r2SCAN+rVV10 gives a P6/mmm HfB2(0001)/P-3m1 SrMg2Bi2(0001) stack a shortest film–substrate distance of 2.98 angstrom and an interfacial dipole shift of 2.11 eV.
r2SCAN predicts that Sn2CoY8 (C2/m, no. 12) has a principal EFG component Vzz at the Co site of 6.05 ×10²¹ V/m², a ηQ(Co) of 0.03, an absolute value of eQV_zz/h at the cobalt nucleus of 61.5 MHz, a highest NQR transition frequency for Co of 13.2 MHz, a principal EFG component Vzz at the Sn site of 11.1 ×10²¹ V/m² and a ηQ(Sn) of 0.77.
r2SCAN+rVV10 gives monolayer α-In2Se3 (octahedral In down) on RuAl(110) (remark: the sheet didn't stay whole) a work of separation without relaxation of 2.94 J m-2, an interlayer distance of 2.05 angstrom, a WF of the contact of 4.83 eV and a sheet-induced vacuum level shift of -0.683 eV.
r2SCAN+rVV10 predicts that TaNbS4 (Pm) has a G of 31.8 GPa, a Young's modulus E of 79.3 GPa, a Poisson ratio (ν) of 0.25, a mass density of 5.64 g cm⁻³, a bulk modulus of 37.2 GPa and a universal anisotropy of 6.0.
r2SCAN+rVV10 and r2SCAN gives AgBi2SbS6 (R3) a maximum e33 over all directions of 1.42 C/m2, a maximum longitudinal piezoelectric strain coefficient of 62.6 pC/N, a highest piezoelectric d constant for shear deformation of 121 pC/N, a hydrostatic charge coefficient dh (absolute value) of 19.7 pC/N, a piezoelectric voltage constant g33 maximized over crystal orientation of 157 mV m/N and a (k_t²)_max of 10.5 %.
HSE06 predicts that HfBe2Ba2O6 (R-3m, no. 166) has a theoretical minimum vertical gap between the valence and conduction bands of 6.31 eV, a theoretical Eg (with SOC) of 6.30 eV and a theoretical Eg^dir (with SOC) of 6.30 eV.
rMGGAC gives β-HfBaP2O8 a theoretical band gap of 5.34 eV.
r2SCAN+D3(BJ) predicts that Sn4HfS8Se2 (C2/m, no. 12) has a volume of 23.7 A^3/atom.
r2SCAN with spin–orbit coupling predicts that ScTlSe2 (R-3m, no. 166) (remark: The undoped crystal's own electrons and holes change the coefficient by 10 μV/K or more up to 10¹⁸ per cm³ at 900 K, and the second set's often at heavier doping and lower temperature too. Those values hang on the gap, and on giving electrons and holes the same relaxation time. r2SCAN usually makes a gap too narrow. HSE06 gives these bands a gap of 0.88 eV) has a Seebeck coefficient Sa of the undoped material at 600 K of 123 μV/K, a Seebeck coefficient Sa of the undoped material at 900 K of 63 μV/K, an undoped thermopower at 600 K with ∇T along c of 602 μV/K and an undoped thermopower at 900 K with ∇T along c of 414 μV/K.
r2SCAN gives ZnCuPtMg (F-43m, no. 216) a real permittivity ε′ at 633 nm of -14 and an absorptive part ε2 of the complex permittivity for 633 nm light of 4.0.
r2SCAN predicts that Ir4La3Ge4 (Immm, no. 71) has a Drude plasma energy ħΩ_p of 2.81 eV, a root-mean-square Fermi velocity of 3.61 ×10⁵ m/s, an interconnect figure of merit ρλ of 24.3 ×10⁻¹⁶ Ω m², a ħω_p,min of 1.94 eV, a ħω_p (max) of 3.38 eV and a product of bulk resistivity and mean free path (ρ0λ) along the optimal axis of 15.8 ×10⁻¹⁶ Ω m².
HSE06+D3(BJ) gives SiP (P63/mmc) a theoretical band gap of 0.00 eV. When SiP (Cmc21) is measured, the band gap is 1.71 eV.